First-principles data

Formula & Symmetry & Case & Method & Remark & Result & measured \\
\hline
AgCu2I4 & P-42m & -1.2% biaxial strain parallel to (001) & DFT-PBEsol & - & calculated VBM–CBM gap 0.00 eV & - \\
ordered Hf0.5Zr0.5O2 & Pc & - & DFT-HSE06 & doubtful: it includes the strain energy of another functional's geometry & formation energy referenced to the P21/c phases of HfO2 and ZrO2 0.957 meV atom⁻¹ & - \\
C10H8N2O2 & Pc & - & r²SCAN+rVV10 & - & atomic volume 9.0 A^3/atom & volume = 9.66 Å³/atom (296 K, diffraction) \\
UTa3O10 & Fddd & - & DFT-HSE06 & - & calculated direct band gap 3.26 eV & - \\